DFT results

| Formula | Space group | System | Functional | Remark | Result | observed |
|---|---|---|---|---|---|---|
| BiGaPd6 | #123 | - | r²SCAN | - | nearest neighbours (Pd–Ga) 2.73 Å; nearest neighbours (Pd–Pd) 2.73 Å; nearest neighbours (Pd–Bi) 2.84 Å | - |
| CaMoF5 | C2/c | - | r2SCAN+U | - | net moment 0.43 μB/atom | - |
| Ga6NiLa | #123 | - | r²SCAN | - | unscreened plasma energy of free electrons 4.89 eV; least unscreened plasma energy over polarisations 3.63 eV; lowest plasmon 14.35 eV; sunlight absorbed by an opaque piece 38 %; daylight through a 10 nm film 18 %; width of hyperbolic range 0.00 eV | - |
| Nb6SrO16 | #38 | - | r²SCAN | - | electron mass (along a) 0.33 m_e; electron mass (along b) 2.4 m_e; electron mass (along c) 2.8 m_e | - |
| Hg3SeO10Te2 | #4 | - | r2SCAN+rVV10 | - | elastic constant (C11) 73.9 GPa; elastic constant (C12) 44.5 GPa; elastic constant (C13) 54.9 GPa; elastic constant (C22) 85.4 GPa; elastic constant (C23) 67.0 GPa; elastic constant (C33) 106 GPa | - |
| PtIr2 | #164 | - | r²SCAN | - | states at the Fermi level 1.11 per eV per atom | - |
| La4SbO4I | #12 | - | G₀W₀@r2SCAN | - | computed excess of the least direct gap over the band gap by G0W0, before the exciton 0.10 eV | - |
| NiPt3Te8 | #166 | in the Pt3NiSe8 lattice | r2SCAN+D3(BJ) | - | mean distance to the nearest neighbour 2.568 Å; mean distance from the Te site to its 3 nearest neighbours 2.599 Å | - |
| CrCs3O8 | #121 | - | TM | doubtful: it includes the strain energy of another functional's geometry | energy of formation -1.28 eV/atom | - |
| Zr2NiP0.5As1.5 | #194 | randomly mixed alloy | r²SCAN | - | mixing energy 2.5 meV/atom; interaction parameter 0.033 eV per shared site; density 7.15 g/cm³; volume above Vegard's law 0.0 % | - |
| Ba/InAs(100) contact | - | - | r²SCAN | - | interface energy -3.28 J/m² | - |
| NpLaO2Te | #63 | - | r²SCAN | - | magnetisation 0.43 T | - |
| GeSi2O6 | #15 | T/K = 300 | r²SCAN | - | cubic forces at classical thermal displacements percent of harmonic 13 | - |
| MoFe4Sr5O15 | #12 | - | r2SCAN+U | - | field gradient Vzz (Mo) -1.47 ×10²¹ V/m²; field gradient's asymmetry (Mo) 0.21; quadrupole coupling size (Mo) 0.781 MHz; highest NQR line (Mo) 0.232 MHz | - |
| InYO3 | #167 | electron carriers | HSE06+SOC | - | highest power factor over relaxation time (300 K) 2.7 ×10¹⁰ W/(m K² s); highest power factor over relaxation time (600 K) 7.6 ×10¹⁰ W/(m K² s); highest power factor over relaxation time (900 K) 14 ×10¹⁰ W/(m K² s) | - |
| Cu2MgSiSe4 | #31 | uniaxial strain ε = +1.2% along [010] | r²SCAN | - | volume 22.1 Å³/atom | unstrained Cu2MgSiSe4 (Pmn21): volume = 21.98 Å³/atom (293 K, diffraction) |